First-principles data

Zn4SeS3 (I-42m) | G0W0 with spin-orbit coupling | theoretical band-gap energy: 3.38 eV
PtSn4/β-Ga2O3(100) | r²SCAN | interfacial energy: 1.22 J m⁻²
amorphous FeZrSi (atomic ratio Fe:Zr:Si = 73:13:14) | r²SCAN (remark: a learned potential made the glass) | mass per unit volume: 7.068 g/cc | CN_avg: 12.495 | mean bond length ⟨d⟩: 2.664 angstrom | formation energy per atom (E_form): -0.074 eV per atom
Sc3ZrRu4 (R-3m) | r²SCAN | unscreened plasma energy of the conduction electrons: 6.18 eV | minimum unscreened plasma energy over polarizations: 6.12 eV | first (lowest) plasmon energy: 11.46 eV | solar-weighted absorptance of an optically thick sample: 42 % | luminous transmittance of a 10 nm thick film: 27 % | width of the hyperbolic region: 0.00 eV
orthorhombic Li2SnTeO6 (#34) | GW (G0W0 from r²SCAN) | theoretical smallest direct band-gap energy E_g,dir: 5.04 eV | Z(VBM): 0.78 | CBM quasiparticle weight Z: 0.83 | theoretical SOC-corrected band gap: 5.05 eV | theoretical minimum direct band gap with spin-orbit coupling: 5.05 eV [experiment: band gap 4.0 eV]
Rb2PdBr2Cl2 (Pmm2) | r²SCAN+rVV10 | effective hole mass parallel to a: 2.6 m_e | hole eff. mass (c direction): 23 m_e | m_h* (∥ b): 36 m_e
hexagonal Y3NiPt2Zn3 (#189) | r²SCAN | shear modulus μ: 35.0 GPa | Young's modulus: 94.4 GPa | Poisson ratio: 0.35 | crystal density: 8.92 g/cc | K: 105 GPa | Ranganathan–Ostoja-Starzewski anisotropy index: 0.23
monoclinic Ir3AgCu4 (#8), ε_biax = +1% in the (001) plane | HSE | theoretical band-gap energy: 0.00 eV